C15H18N2O2S [P-1], V_H defect, 2i position, fractional coordinates 0.38, 0.48, 0.26 / r2SCAN+rVV10 with HSE06 band edges / unpaired electron count at charge +1 0.00 / unpaired electron count at charge 0 1 / unpaired electron count at charge -1 0.00
Si0.92B0.08O0.107N1.235 glass / r2SCAN+rVV10 (remark: a learned potential made the glass; this method failed its lab check; its conductivities tend to be low) / AF thermal conductivity at 100 K 0.500 W/m-K / AF thermal conductivity at 150 K 0.827 W/m-K / AF thermal conductivity at 200 K 1.08 W/m-K / AF thermal conductivity at 250 K 1.28 W/m-K / AF thermal conductivity at 400 K 1.63 W/m-K / AF thermal conductivity at 500 K 1.75 W/m-K
Li15Au4 [I-43d] / r²SCAN / unscreened intraband plasma energy 3.26 eV / lowest plasmon frequency 4.02 eV / transparency window width above the plasmon energy 0.17 eV / plasmonic figure of merit −ε′/ε″ at 633 nm 1.8 / percentage of solar radiation absorbed by an opaque slab 18 % / daylight transmittance of a 10 nm film 42 %
Sr3BiN [Pm-3m] / r²SCAN / heat of formation -1.1 eV atom⁻¹
K2U3SnS8 (potassium uranium tin sulfide) [R3m] / r2SCAN+rVV10 / U local moment 1.89 Bohr magnetons
cotunnite-type CdF2, (010)-plane biaxial strain: +3%, cell clamped out of plane / HSE06 / calculated E_g^dir 4.897 eV / energy relative to the unstrained structure 9.798 meV/atom / ⟨σ_∥⟩ (tension positive) 4.178 GPa; vs expt.: unstrained CdF2 (Fm-3m): smallest direct gap = 8.4 eV
intermetallic NbRh3In2 [P4/mmm] / WC / near-Fermi-level density of states (DOS, window half-width ≈ 0.2 eV) 0.560 states/eV per atom
intermetallic Ag6ZnSn [Amm2] / r²SCAN / g(E_F) 0.27 per eV per atom